DFT results

Ca5TaSb3O15 (space group P3m1) by mBJ → m_e* 0.52 m_e
Y3Rh2Sn7 (space group Cmmm) by DFT-r2SCAN → shortest Rh–Sn bond length 2.52 Å, shortest Y–Sn bond length 3.23 Å
Ti2O2F3 (space group Cc) by r²SCAN+U and HSE06 → frequency of the highest polar LO mode 831 cm⁻¹
monoclinic LiMnNpS4 (space group #15) by DFT-r2SCAN → V/N 21.9 Å³ per atom
monoclinic Ir3Ag4Cu (space group #10), on the lattice of Co3Ag4Cu by DFT-r2SCAN → mean distance to the closest neighbouring atom 2.621 Å, average of the 12 shortest interatomic distances from the Ir site 2.751 Å
Mg2SnCl6 (space group P-31m) by r²SCAN+rVV10 → shortest Mg–Cl bond length 2.50 Å, shortest Sn–Cl bond length 2.85 Å
tetragonal MnPd4Al5 (space group #123) by DFT-r2SCAN → shortest Pd–Al bond length 2.63 Å, shortest Mn–Al bond length 2.67 Å
monoclinic K3GaSe3 (space group #14) by r²SCAN+rVV10 → B/G ratio 2.96, v_l 2.93 km s⁻¹, v_t 1.41 km s⁻¹, mean sound velocity v_m 1.59 km s⁻¹, Debye characteristic temperature 152 K, minimum lattice contribution to the thermal conductivity 0.33 W/(m K)
Pd2Pt4In2B (space group I4/mmm) by DFT-r2SCAN → unscreened plasma energy of the conduction electrons 3.99 eV, minimum unscreened plasma energy over polarizations 3.62 eV, first (lowest) plasmon energy 21.19 eV, LSPR quality factor −ε′/ε″ (λ = 633 nm) 0.35, opaque-surface solar absorptance α_sol 40 %, T_lum (film thickness 10 nm) 21 %
hexagonal molybdenum mononitride (space group #194), at 4.5 GPa by DFT-PBEsol → V/N 9.7 Å³ per atom; vs experimental value: MoN (P63mc) at ambient pressure: volume 10.01 Å³/atom (diffraction)
monoclinic La2Ir2Si2C (space group #12) by DFT-r2SCAN → stiffness coefficient c44 93.5 GPa, stiffness coefficient c55 37.2 GPa, stiffness coefficient c66 57.4 GPa, stiffness coefficient c15 -11.6 GPa, stiffness coefficient c25 3.8 GPa, stiffness coefficient c35 -31.4 GPa
tetragonal Ca2InGaAs2 (space group #99), at 3 GPa by SevenNet-0 (machine-learned potential) → frequency of the lowest Γ-point optical mode (negative values denote imaginary frequencies) 22.78 cm⁻¹